compound  symmetry  system  experiment  method  volume [Å^3/atom]
CsCdP  P63/mmc  -  -  r2SCAN+rVV10+SOC  32.0
Li4Cr5F30  P-1  -  -  r2SCAN+U+rVV10  11.2
GaAlO3  Pna21  -  -  r2SCAN+rVV10  9.6
C2H2N2Se  Pnma  -  -  r2SCAN+D3(BJ)  15.2
BC8 Si  -  -  volume = 18.26 Å³/atom (diffraction)  GFN1-xTB (tight binding)  20.2
B20 FeSi  -  -  -  revPBE+D3  10.5
MnRhGa  P63/mmc  -  -  DFT (r2SCAN)  14.2
Sc2VRe3  R-3m  -  -  DFT (r2SCAN)  16.9
Sn3Pb3S2Te4  Pm  -  -  hybrid DFT (HSE06)  31.2
Ga2Al2N3P  R3m  -0.5% biaxial strain in the (0001) plane  -  DFT (PBEsol)  12.7
La6Ag5Sn  Immm  -  -  DFT (r2SCAN)  28.4
HfTa3Nb4  P4/mmm  -  -  HISS  18.5
NiCoIr2O6  Pmn21  -  -  r2SCAN+U  10.2
Ag16AlB15Se32  I-4  -  -  DFT (r2SCAN)  19.4
rutile ZnF2  P42/mnm  -  volume = 11.55 Å³/atom (diffraction)  hybrid DFT (HSE06)  11.8
Lu4NO3  Pm-3m  -  -  SevenNet-l3i5 (machine-learned potential)  12.8